W3Si4 (I4/mmm), +1.12% shear strain between [110] and [001]
functional: PET-OMat-S (machine-learned potential)
lowest optical phonon at the zone centre (negative if imaginary): 116.0 cm⁻¹

trigonal HfZrVN3 (P3m1)
functional: PET-OMat-S (machine-learned potential)
remark: not the ground state
lowest optical phonon at the zone centre (negative if imaginary): 115.1 cm⁻¹

SrLaSbS (R3m)
functional: DFT-PBEsol
lowest optical phonon at the zone centre (negative if imaginary): 93.90 cm⁻¹

B2S2O9 (C2)
functional: rVV10
lowest optical phonon at the zone centre (negative if imaginary): 97.36 cm⁻¹

monoclinic KAgAsCl6 (C2)
functional: DFT-r2SCAN
lowest optical phonon at the zone centre (negative if imaginary): 29.00 cm⁻¹

tetragonal TiAg2 (P4/nmm)
functional: DFT-PBEsol
lowest optical phonon at the zone centre (negative if imaginary): 71.01 cm⁻¹
resistivity from phonons at 300 K (in the basal plane): 13.43 μΩ cm
resistivity from phonons at 300 K (along c): 17.19 μΩ cm
electron-phonon coupling constant λ: 0.463
electrons' mean free path at 300 K: 12.18 nm

tetragonal LaCuOTe (P4/nmm)
functional: DFT-r2SCAN
lowest optical phonon at the zone centre (negative if imaginary): 17.68 cm⁻¹
mean electronic relative permittivity: 8.004
long-wavelength refractive index (mean over directions): 2.829

rhombohedral BaTiO3 (R3m)
functional: DFT-PBEsol
lowest optical phonon at the zone centre (negative if imaginary): 164.1 cm⁻¹
mean electronic relative permittivity: 6.006
long-wavelength refractive index (mean over directions): 2.451
birefringence (extraordinary less ordinary index): -0.091
measured: BaTiO3 (P4mm): refractive index = 2.4 (average index); BaTiO3 (tetragonal perovskite, P4mm): electronic permittivity = 5.3 (single crystal, ellipsometry); BaTiO3 (tetragonal, P4mm): size of the birefringence = 0.072 (single crystal, at 546.1 nm)

tetragonal PdSi3P4 (I-42m)
functional: SevenNet-l3i5 (machine-learned potential)
lowest optical phonon at the zone centre (negative if imaginary): 56.15 cm⁻¹

monoclinic AlIn3SbAs3 (Pm)
functional: DFT-PBEsol
lowest optical phonon at the zone centre (negative if imaginary): 26.03 cm⁻¹

trigonal In3Ga3P4Sb2 (P3m1), +4.5% shear strain between [11-20] and [1-100]
functional: GAM
lowest optical phonon at the zone centre (negative if imaginary): 28.11 cm⁻¹

tetragonal Mg5PdIn (P4/mmm)
functional: MACE-MPA-0 (machine-learned potential)
lowest optical phonon at the zone centre (negative if imaginary): 83.08 cm⁻¹

monoclinic YSc3In2N6 (P2/m)
functional: DFT-PBEsol
lowest optical phonon at the zone centre (negative if imaginary): 112.5 cm⁻¹

cubic CuAl (Pm-3m), +1.6% biaxial strain in the (001) plane
functional: EAM (force field)
lowest optical phonon at the zone centre (negative if imaginary): 365.9 cm⁻¹

cubic PtSb2 (Fm-3m)
functional: DFT-r2SCAN
lowest optical phonon at the zone centre (negative if imaginary): 105.1 cm⁻¹
electron-phonon coupling constant λ: 0.350
electrons' mean free path at 300 K: 11.77 nm

tetragonal GeSi4 (I-4m2), at 1.5 GPa
functional: BLYP
lowest optical phonon at the zone centre (negative if imaginary): 87.30 cm⁻¹

monoclinic Na3TaSe3S (Cm)
functional: DFT-r2SCAN
lowest optical phonon at the zone centre (negative if imaginary): 38.24 cm⁻¹

tetragonal BaHgBiH (P4/nmm)
functional: DFT-HSE06
lowest optical phonon at the zone centre (negative if imaginary): 23.40 cm⁻¹

tetragonal Hf2IrPd (I4/mmm)
functional: DFT-PBEsol
lowest optical phonon at the zone centre (negative if imaginary): 67.97 cm⁻¹

rhombohedral KInO2 (R-3m)
functional: B3LYP
lowest optical phonon at the zone centre (negative if imaginary): 108.5 cm⁻¹

tetragonal Pt8Cu (I4/mmm)
functional: EAM (force field)
lowest optical phonon at the zone centre (negative if imaginary): 83.04 cm⁻¹

YZrAl6 (P-6m2)
functional: PET-OMat-S (machine-learned potential)
lowest optical phonon at the zone centre (negative if imaginary): 130.6 cm⁻¹

MgZn7SSe7 (P3m1)
functional: DFT-r2SCAN
lowest optical phonon at the zone centre (negative if imaginary): 24.33 cm⁻¹
mean lattice thermal conductivity at 300 K: 12.01 W/(m K)
lattice thermal conductivity across the c axis at 300 K: 13.25 W/(m K)
lattice thermal conductivity along the c axis at 300 K: 9.510 W/(m K)
mean lattice thermal conductivity at 300 K with a single isotope of each element: 12.61 W/(m K)

delafossite LaCuO2 (R-3m), -2.4% biaxial strain in the (0001) plane
functional: DFT-r2SCAN
lowest optical phonon at the zone centre (negative if imaginary): 116.8 cm⁻¹